According to r²SCAN, orthorhombic Y₂Al₃Ge in Pmm2 has an electrons per atom (filled shells, Ge 4p) of 3.1 and a band centre from the Fermi level (filled shells, Ge 4p) of -3.32 eV.

According to r²SCAN, tetragonal Zr₂TiGeO₈ in I4̄2m has a density of 5.73 g/cm³, an energy above competing phases of 93 meV/atom and a cohesive energy of 6.63 eV/atom.

According to r²SCAN, monoclinic Ba₃B₆O₁₁F₂ in P2₁ has an elastic constant (C46) of 12.0 GPa.

According to r2SCAN+rVV10 with HSE06 band edges, a PtTe₂/MoSTe heterobilayer has an electron barrier from the lower sheet into the upper of -0.558 eV.

At the GGA-PBEsol level, InAl3Sb4 in Pmm2 (-0.8% uniaxial strain along [100]) shows a lowest optical phonon at the zone centre (negative if imaginary) of 42.70 cm⁻¹.

At the r²SCAN level, tetragonal LaLuNb₂O₈ in I4̄ (remark: doubtful: the cell and its end members may not have kept one structure) shows an energy of mixing from LaNbO4 and LuNbO4 in the I41/a structure of 24.22 meV/atom.

According to r2SCAN+rVV10, tetragonal RbAuSe₂ in P4/mbm has an energy above hull of 0.0 meV/atom, a cohesive energy of 3.20 eV/atom, a density of 6.34 g/cm³ and a formation energy with spin-orbit coupling of -0.698 eV/atom.

Experimentally, Lu2Si2O7 (C2/m) at ambient pressure has an optical gap of 7.15 eV (10 K, exciton peak in synchrotron VUV luminescence excitation). According to r²SCAN, Lu2Si2O7 in C2/m (at 4.5 GPa) has a theoretical smallest direct gap of 5.377 eV.

At the r2SCAN+rVV10 shifted to the HSE06 gap level, TlPmGeBr6 in P312 shows a refractive index at 589 nm (across c) of 2.18 and a refractive index at 589 nm (along c) of 2.14.

According to r²SCAN, antifluorite Ca₂Ge has a mean Bader basin volume (Ca) of 17.2 Å³ and a mean Bader basin volume (Ge) of 57.9 Å³.

At the r2SCAN and HSE06 level, orthorhombic Na₂CoS₂ in Ibam shows an electronic permittivity of 4.29, an ionic permittivity of 5.01, a refractive index of 2.07, a birefringence of 0.303, a reflectance below the gap of 0.122 and an electronic polarisability of 12.6 Å³ per formula unit.

At the r2SCAN+rVV10 level, trigonal ordered Mg₀.₅Cd₀.₅S in P3m1 (temperature: 300) shows a lattice thermal conductivity along c at 300 K by the Boltzmann equation in r2SCAN of 5.00 W/(m K).

According to r²SCAN, Mg3In2Ga in Cmmm has a colour CIELAB (L*) of 92, a colour CIELAB (a*) of -3, a colour CIELAB (b*) of -1 and a colour CIELAB (C*) of 4.

According to r²SCAN, cubic ScRuIrGa in F4̄3m has an interband ε2 (0.5 eV) of 64, an interband ε2 (0.75 eV) of 29, an interband ε2 (1 eV) of 23, an interband ε2 (1.25 eV) of 11, an interband ε2 (1.5 eV) of 10 and an interband ε2 (2 eV) of 19.

At the r2SCAN+rVV10 level, titanium aluminum oxide glass (Ti₀.₆Al₀.₄O₁.₈) (remark: a learned potential made the glass; this method failed its lab check; its conductivities tend to be low) shows a Allen-Feldman thermal conductivity (600 K) of 1.54 W/(m K).

According to HSE, BeMn4Se2Te3 in Cm (remark: not the ground state) has a lowest optical phonon at the zone centre (negative if imaginary) of 37.20 cm⁻¹.

According to r2SCAN with HSE06 band edges, a Pt_Sn center in monoclinic Ca₂PtSnO₆ in P2₁/c (at the chemical potential limit most favorable to the defect) has a formation energy with Fermi level at valence band top (charge +1) of 0.13 eV, a formation energy with Fermi level at valence band top (charge 0) of 0.24 eV, a formation energy with Fermi level at valence band top (charge -1) of 2.61 eV and a formation energy with Fermi level at valence band top (charge -2) of 5.32 eV.

According to r²SCAN, tetragonal TaPd₆Au in P4/mmm has a permittivity at 633 nm (ε1) of 4.7 and a permittivity at 633 nm (ε2) of 46.

According to r2SCAN+U+rVV10, hexagonal TiH₂Cl₃ in P6₃/mmc has a hole mass (in the ab plane) of 12 m_e and a hole mass (along c) of 0.96 m_e.

At the GGA-PBEsol level, hexagonal InBiO₂ in P6₃/mmc ((112̄0) biaxial strain, ε_∥ = -3.6%, ε_⊥ = 0) shows a density of states within about 0.2 eV of the Fermi level of 0.142 states/eV per atom, an energy relative to the unstrained cell of 43.44 meV/atom and a mean in-plane stress, positive in tension of -12.65 GPa.

According to r2SCAN with HSE06 band edges, a Cu_In center in orthorhombic CuInHfS₄ in Imma (at the chemical potential limit most favorable to the defect) has a formation energy with Fermi level at valence band top (charge -1) of 1.40 eV and a formation energy with Fermi level at valence band top (charge -2) of 2.45 eV.

According to r2SCAN+rVV10 with HSE06 band edges, Pnma Sr₃SiO(010) contacted by Fm3̄m Ni(100) (remark: this method failed a lab check: a barrier's change between two metals on one substrate) has an electron barrier of 0.97 eV and a hole barrier of -0.28 eV.

At the r2SCAN+U level, monoclinic Tl₂MoF₅ in C2/c shows a distance to the next valence band of its spin of 0.15 eV.

At the r²SCAN level, cubic LiSbF₆ in Fm3̄m shows a static dielectric constant of 5.

According to r2SCAN+rVV10, Ba4As2I in R-3m has a net spin moment (with spin-orbit coupling) of 0.76 μB per formula unit.

According to TM, cubic CoPt₇ in Fm3̄m has a density of states within about 0.2 eV of the Fermi level of 1.242 states/eV per atom, a spin polarisation near the Fermi level of -8.08 % and a largest spin moment on one atom of 2.231 μB.

At the r2SCAN+U level, perovskite ErVO₃ (remark: 4f levels left out) shows an energy above hull of 0.0 meV/atom and a density of 8.05 g/cm³.

Experimentally, EuIr2Si2 (I4/mmm) has a volume of 16.78 Å³/atom (diffraction). According to HSE06+D3, tetragonal EuIr₂Si₂ in I4/mmm has a volume of 16 Å³/atom.

At the r²SCAN level, BaPb3Ti4O12 in Pmm2 shows a distance to the next valence band of 0.31 eV.

At the r2SCAN with HSE06 band edges level, c-BN(001) contacted by Hf₃Si₂ (remark: this method failed its lab check) shows an electron barrier of 3.29 eV and a hole barrier of 2.49 eV.

At the r2SCAN+rVV10 level, Pnma MoO₃(100) covered by P3̄m1 PdTe₂(0001) (remark: this method failed a lab check: work of separation) shows a work of separation of 0.369 J/m².

At the r2SCAN+SOC level, hole carriers in hexagonal AlSe in P6₃/mmc shows a Seebeck coefficient at 900 K (doping 1e+18 per cm³) of 630 μV/K, a Seebeck coefficient at 900 K (doping 1e+19 per cm³) of 433 μV/K and a Seebeck coefficient at 900 K (doping 1e+20 per cm³) of 236 μV/K.